C₁₀H₁₅CaNO₉P₂ in P-1 was studied in r2SCAN+rVV10, where its shear modulus μ equals 11.7 GPa, its elastic modulus equals 30.9 GPa, its Poisson ratio equals 0.33, its calculated density equals 1.78 g/cc, its modulus of hydrostatic compression equals 26.0 GPa and its elastic anisotropy index Aᵁ equals 5.6.

gamma-Cu₂V₂O₇ was studied in r2SCAN, where its shear modulus μ equals 39.0 GPa, its elastic modulus equals 100 GPa, its Poisson ratio equals 0.29, its calculated density equals 4.24 g/cc, its modulus of hydrostatic compression equals 70.5 GPa and its elastic anisotropy index Aᵁ equals 1.2. Experimentally, it has a bulk modulus of 67 GPa (give or take 8, at room temperature, by x-ray diffraction under pressure, on a single crystal). Experimentally, Cu2V2O7 (β (ziesite), C2/c) has a density of 3.869 g/cm³ (calculated from X-ray cell).

Within r2SCAN, MoBe₂ in P6₃/mmc is found to have a shear modulus μ of 169 GPa and an elastic modulus of 398 GPa.

Ba2MnNbO6 in C2/c was studied in r2SCAN+U, where its shear modulus μ equals 85.0 GPa, its elastic modulus equals 213 GPa, its Poisson ratio equals 0.25, its calculated density equals 6.40 g/cc, its modulus of hydrostatic compression equals 142 GPa and its elastic anisotropy index Aᵁ equals 0.21.